DFT results

Ag1 Cr1 F2 Te1 (#123), 120° spin spiral by PBEsol => mean distance to the nearest neighbour 2.278 Å
rock-salt VN by HSE06 => computed band gap 1.4 eV [lab value: band gap 0 eV (NaCl type, a metal, no gap)]
AlB2-type VB$_2$ by r2SCAN+rVV10 => density of states within about 0.4 eV of the Fermi level 0.368 states/eV per atom
Ca1 O6 Sc2 Ti1 (#146), Nb incorporated on the Ti sublattice by r2SCAN with HSE06 band edges (remark: further charges may be stable) => zero phonon line (hole capture at charge 0) 4.25 eV, relaxation energy (hole capture at charge 0) 0.92 eV, mean phonon energy (hole capture at charge 0) 77 meV, lower bound on the Huang Rhys factor (hole capture at charge 0) 11.9, classical barrier to nonradiative capture (hole capture at charge 0) 3.02 eV, emission peak if radiative (hole capture at charge 0) 3.33 eV
Cu2 S3 Si1 Te1 Zn1 (#8) by r²SCAN => elastic constant (C11) 139 GPa, elastic constant (C12) 36.2 GPa, elastic constant (C13) 61.7 GPa, elastic constant (C22) 121 GPa, elastic constant (C23) 63.4 GPa, elastic constant (C33) 106 GPa
Co2Se3S (C2/m) by r2SCAN+rVV10 => states at the Fermi level 0.57 per eV per atom
Be1 Hg1 Se6 Te4 Zn8 (#5) by r2SCANh => computed smallest direct gap 1.909 eV
non-crystalline 76.2SiO2–18CaO–5.8Y2O3 (mol%) by r2SCAN+rVV10 (remark: a learned potential made the glass; this method failed its lab check; its conductivities tend to be low) => Allen-Feldman thermal conductivity (100 K) 0.417 W/(m K), Allen-Feldman thermal conductivity (150 K) 0.563 W/(m K), Allen-Feldman thermal conductivity (200 K) 0.661 W/(m K), Allen-Feldman thermal conductivity (250 K) 0.731 W/(m K), Allen-Feldman thermal conductivity (400 K) 0.854 W/(m K), Allen-Feldman thermal conductivity (500 K) 0.900 W/(m K)
Al2 Bi3 K3 (#63) by r2SCAN+rVV10 shifted to the HSE06 gap => refractive index at 589 nm (along a) 3.59, refractive index at 589 nm (along b) 3.54, refractive index at 589 nm (along c) 4.95
Al1 Sc1 Zr4 (#65) by PBEsol => bulk modulus 91 GPa
B2 IrAl (Pm-3m) by r²SCAN => formation energy -1.0 eV/atom [lab value: formation enthalpy -185.5 kJ/mol, or -0.9613 eV/atom (powder, direct synthesis calorimetry)]
Al2 Cu5 Ga1 (#139) by r²SCAN => shear modulus 45.4 GPa, Young's modulus 123 GPa, Poisson ratio 0.36, density 7.33 g/cm³, hydrostatic bulk modulus 142 GPa, universal anisotropy index 12
As1 B2 P1 (#115) by LDA (remark: doubtful) => static dielectric constant 10
KErTe2 (R-3m), at 300 K by r2SCAN+rVV10 => frequency below which heat is carried in 100 nm grains (50%) 57 cm-1, frequency below which heat is carried in 100 nm grains (90%) 115 cm-1
InGaSeTe (P63mc), sheet, 1 layer by r2SCAN+rVV10 => cleavage energy 0.2 J/m2
Eu1 Ge1 Pt1 (#198) by r²SCAN => elastic constant (C11) 100 GPa, elastic constant (C12) 75.7 GPa, elastic constant (C44) 27.8 GPa
Al3 Co1 O6 (#146), evaluated at temperature T = 300 K by r2SCAN+U => lattice thermal conductivity (a) 36 W/(m K), lattice thermal conductivity (b) 36 W/(m K), lattice thermal conductivity (c) 38 W/(m K)
B1 Ga7 N8 (#8), Si incorporated on the Ga sublattice, 2a site at x = 0.52, y = 0, z = 0.0, growth conditions giving the lowest defect formation energy by r2SCAN with HSE06 band edges => formation energy with Fermi level at valence band top (charge +1) -2.42 eV, formation energy with Fermi level at valence band top (charge 0) 0.94 eV
Ce1 Cu1 Ge1 (#194) by r²SCAN => quadrupole coupling size (Ge) 10.5 MHz, highest NQR line (Ge) 1.76 MHz
Pd5 Sc2 Sn1 (#55) by r²SCAN => mean Bader charge (Sc) 1.67 e, mean Bader charge (Pd) -0.73 e, mean Bader charge (Sn) 0.32 e
sulvanite Cu$_3$NbTe$_4$ by r2SCAN+rVV10 => computed least direct gap with spin-orbit coupling 1.54 eV
IrBr3 (C2/m) by r2SCAN + spin-orbit coupling => undoped conductivity over relaxation time (900 K) 0.00037 ×10¹⁸ per Ω m s
Sn2 Y1 (#63) by PBEsol + spin-orbit coupling => superconducting temperature at other mu star (0.10) 0.63 K, superconducting temperature at other mu star (0.16) 0.00 K
Pmn21 WTe2(001) on F-43m BeS(110) by r2SCAN+rVV10 with HSE06 band edges (remark: this method failed a lab check: a barrier's change between two metals on one substrate) => electron barrier 1.48 eV, hole barrier 2.60 eV